Lu₃AlO₆ (R-3), 600 K
functional: r2SCAN
κ_L: 5.2 W m-1 K-1
phonon thermal conductivity of the isotopically pure crystal: 5.2 W m-1 K-1
κ_L at 100 nm grain size: 3.5 W m-1 K-1
lattice thermal diffusivity α_L: 1.7 mm²/s
isochoric heat capacity per unit volume: 3.12 MJ/(m³ K)
anharmonic phonon line width in % of frequency (heat-capacity-weighted average): 3.4

Cd4SSe3 (R3m), +1% biaxial strain in the (0001) plane
functional: r²SCAN+D3(BJ)
E_strain: 1.505 meV per atom
average in-plane stress (σ_xx + σ_yy)/2 (tensile > 0): 0.875 GPa

CsMgCrCl₆ (P312)
functional: r²SCAN+U+rVV10
average net Bader charge per Cs atom: 0.90 e
average net Bader charge per Mg atom: 1.74 e
average net Bader charge per Cr atom: 1.68 e
average net Bader charge per Cl atom: -0.72 e

CuAlGe (F-43m), neutral interstitial aluminum (Alᵢ), 24-site supercell, all Δμ = 0 relative to the elemental phases
functional: optB86b-vdW
remark: doubtful: it includes the strain energy of another functional's geometry
formation energy E_f: 2.15 eV

C₁₂H₂₂CaO₁₄ (C2), holes
functional: HSE06+SOC
900 K Seebeck coefficient when doped to 1e+18 carriers per cubic centimeter: 796 μV K⁻¹
900 K Seebeck coefficient when doped to 1e+19 carriers per cubic centimeter: 598 μV K⁻¹
900 K Seebeck coefficient when doped to 1e+20 carriers per cubic centimeter: 400 μV K⁻¹
900 K Seebeck coefficient when doped to 1e+21 carriers per cubic centimeter: 208 μV K⁻¹

BaMn₂P₂ (I4/mmm)
functional: HSE06
E_f: -1.02 eV atom⁻¹

Li₂TlAsS₄ (I-42m)
functional: r2SCAN
average volume per atom: 22.7 Å3/atom

Zr3MoC2N2 (P-6m2)
functional: PET-OMAD-S (machine-learned potential)
bulk modulus B: 248 GPa

Mg₅Te₄Se (P3m1)
functional: r²SCAN+rVV10
average volume per atom: 31.9 Å3/atom

Li₂MnZrS₄ (P2/m)
functional: r2SCAN
manganese electric field gradient (V_zz): 1.92 ×10²¹ V/m²
manganese electric field gradient (EFG) asymmetry parameter: 0.14
magnitude of the Mn quadrupole coupling constant: 15.3 MHz
highest zero-field quadrupole resonance frequency of the Mn nuclei: 4.58 MHz
zirconium electric field gradient (V_zz): -4.39 ×10²¹ V/m²
zirconium electric field gradient (EFG) asymmetry parameter: 0.08

eta-carbide-type Ti₃Cu₃O
functional: r2SCAN
density of states at the Fermi energy: 0.61 per eV per atom

C₁₂H₈N₂O₆U (Cc)
functional: r²SCAN+rVV10
average net Bader charge per N atom: -1.34 e
average net Bader charge per H atom: 0.11 e
average net Bader charge per U atom: 3.07 e
average net Bader charge per C atom: 0.46 e
average net Bader charge per O atom: -1.13 e

BiMgInCl6 (P-31c)
functional: HSE06
calculated minimum direct band gap: 3.69 eV
calculated energy gap including spin-orbit interaction: 2.61 eV
calculated spin-orbit-corrected direct band-gap energy: 2.63 eV

gamma-Y2Si2O7 (P21/c), Cl on O's site, site 4e at 0.29 0.55 0.14, in the growth that favours it most
functional: r²SCAN with HSE06 band edges
formation energy (charge +1, Fermi level at VBM): -2.60 eV
formation energy (charge 0, Fermi level at VBM): 3.14 eV
formation energy (charge -1, Fermi level at VBM): 7.80 eV

Zr₂Au₄Zn₃ (C2/m)
functional: r2SCAN
imaginary part of the dielectric constant due to interband transitions at 0.5 eV: 59
imaginary part of the dielectric constant due to interband transitions at 0.75 eV: 36
imaginary part of the dielectric constant due to interband transitions at 1 eV: 31
imaginary part of the dielectric constant due to interband transitions at 1.25 eV: 26
imaginary part of the dielectric constant due to interband transitions at 1.5 eV: 24
imaginary part of the dielectric constant due to interband transitions at 2 eV: 22

Ta₆FeP₂ (P-62m)
functional: MACE-MPA-0 (machine-learned potential)
average volume per atom: 15.5 Å3/atom

CeRhAs (Pnma)
functional: rev-vdW-DF2
single-crystal elastic constant C33: 210 GPa
single-crystal elastic constant C44: 32.5 GPa
single-crystal elastic constant C66: 40.9 GPa

NiMnV₄O₁₂ (C2)
functional: r²SCAN+U and HSE06
strongest infrared line wavenumber: 668 1/cm
intensity of the strongest IR band: 9265 km/mol
total IR intensity: 19752 km/mol
frequency of the highest polar LO mode: 1028 1/cm

SnS₂O₆F₂ (001) (P2₁/c), top layer O, then F
functional: r²SCAN+rVV10
E_CBM − E_SS (lowest unoccupied surface state): 0.49 eV
half the trace of the surface stress tensor (tensile positive): 0.0 N/m

K₄Pm₃AcO₈ (R-3m)
functional: r²SCAN shifted to the HSE06 gap
ordinary refractive index at 589 nm: 1.90
refractive index at 589 nm for light polarized along c: 1.80

CaMoN₂ (P6₃/mmc)
functional: r2SCAN
elastic constant C11: 438 GPa
elastic constant C12: 154 GPa
elastic constant C13: 103 GPa
elastic constant C33: 515 GPa
elastic constant C44: 166 GPa

HoAl₃ (R-3m)
functional: r2SCAN
density of states at the Fermi energy: 0.29 per eV per atom

InGaF4 (C2/c)
functional: r2SCAN
first-neighbor distance r(Ga–F): 1.85 angstrom
first-neighbor distance r(In–F): 2.48 angstrom

SrCoCmO₄ (I4mm)
functional: r²SCAN+U
strontium electric field gradient (V_zz): -3.00 ×10²¹ V/m²
strontium electric field gradient (EFG) asymmetry parameter: 0.00
magnitude of the Sr quadrupole coupling constant: 22.1 MHz
highest zero-field quadrupole resonance frequency of the Sr nuclei: 3.69 MHz
cobalt electric field gradient (V_zz): 2.45 ×10²¹ V/m²
cobalt electric field gradient (EFG) asymmetry parameter: 0.22

TeO₂ (C2)
functional: HSE06
calculated minimum direct band gap: 4.35 eV
calculated energy gap including spin-orbit interaction: 4.22 eV
calculated spin-orbit-corrected direct band-gap energy: 4.29 eV
expt.: TeO2 (P43212): band gap = 3.69 eV (powder, 295 K, diffuse reflectance); TeO2 (alpha-TeO2 (paratellurite), P41212): smallest direct gap = 3.79 eV (powder, diffuse reflectance spectroscopy)

CdY₄Se₇ (Cm), fixed MgY₄Se₇ cell
functional: revPBE0
calculated band gap: 2.15 eV

Sr₂TeS (R-3m), n-type carriers
functional: HSE06+SOC
300 K Seebeck coefficient when doped to 1e+18 carriers per cubic centimeter: -486 μV K⁻¹
300 K Seebeck coefficient when doped to 1e+19 carriers per cubic centimeter: -291 μV K⁻¹
300 K Seebeck coefficient when doped to 1e+20 carriers per cubic centimeter: -118 μV K⁻¹
300 K Seebeck coefficient when doped to 1e+21 carriers per cubic centimeter: -29 μV K⁻¹

double perovskite LiLa₂NbO₆, (001) in-plane biaxial strain of -1%
functional: PBEsol
remark: without LO-TO splitting
ω_max(Γ): 712 1/cm

Fm-3m TiC(100) on Fm-3m HfN(100)
functional: r²SCAN+rVV10
work of separation W_sep: 4.70 J m-2
shortest distance across the interface: 2.17 angstrom
contact potential difference Φ(film) − Φ(substrate): 2.47 eV

In4Sn3O12 (P1), interstitial Sn
functional: HSE06
remark: further charges may be stable
(+4/+3) defect level above the top of the valence band: 2.60 eV
(+4/+3) defect level below the bottom of the conduction band: 0.14 eV
(+3/+2) defect level above the top of the valence band: 2.67 eV
(+3/+2) defect level below the bottom of the conduction band: 0.08 eV
(+2/+1) defect level above the top of the valence band: 2.71 eV
(+2/+1) defect level below the bottom of the conduction band: 0.04 eV

Fm-3m Al(110) on I4mm Pb2ZrTiO6(110) [perovskite (100)]
functional: r²SCAN+rVV10
remark: this method failed a lab check: work of separation
work of separation W_sep: 1.41 J m-2

KTlTe5 (Cm)
functional: r²SCAN+rVV10
interband absorption edge: 0.49 eV
solar absorptance of an opaque sample: 52 %
fraction of daylight transmitted by a 10-nm-thick film: 22 %
spectral extent of optical hyperbolicity: 0.00 eV
interband ε_2 averaged over 800–2500 nm: 13